Simulation summary

Within LAK, tetragonal CdNbPt2 (P4/mmm) is found to have a V/N of 18 Å3/atom.
Within PET-OMat-S+D3(BJ) (machine-learned potential), KLiMgTe2 (Cm) is found to have a V/N of 30 Å3/atom.
Within r²SCAN, monoclinic K3BBi2 (C2/c) is found to have a V/N of 39 Å3/atom.
Within HSE06+D3, rhombohedral carbon disulfide (R-3c) (under 1 GPa pressure) is found to have a V/N of 25 Å3/atom.
Within SOGGA, orthorhombic SnV3C2Ge2 (Pmm2) is found to have a V/N of 17 Å3/atom.
Within PBEsol, RuAl2 (I4/mmm) (+2.25% uniaxial strain along [001]) is found to have a V/N of 14 Å3/atom.
body-centered cubic silver (+3.6% strain applied along the [001] axis) was studied in MACE-MPA-0 (machine-learned potential), where its V/N equals 18 Å3/atom. In experiments on unstrained Ag (Fm-3m), the volume is 17.06 Å³/atom (diffraction).
Within PBEsol, beta-Sn (I41/amd) (+1.6% biaxial strain in the (100) plane) is found to have a V/N of 27 Å3/atom. In experiments on unstrained Sn (I41/amd), the volume is 27.06 Å³/atom (298 K, diffraction).